Nickel (Ni)
First electron affinity: 1.16 eV

Tungsten (W)
First electron affinity: 0.82 eV

Indium (In)
First electron affinity: 0.38 eV

Niobium (Nb)
First electron affinity: 0.92 eV